Simulation summary

| Crystal | Symmetry | Functional | Result | experiment |
|---|---|---|---|---|
| La6Pt5Rh | C2/m, #12 | r2SCAN meta-GGA | interband ε_2 at 0.5 eV 4.1; interband ε_2 at 0.75 eV 1.7; interband ε_2 at 1 eV 2.1; interband ε_2 at 1.25 eV 12; interband ε_2 at 1.5 eV 26; interband ε_2 at 2 eV 21 | - |
| NiAs-type niobium monosulfide | P63/mmc, #194 | PET-OMAD-S (machine-learned potential) | volume 15.1 Å³/atom | volume 15.42 Å³/atom (diffraction) |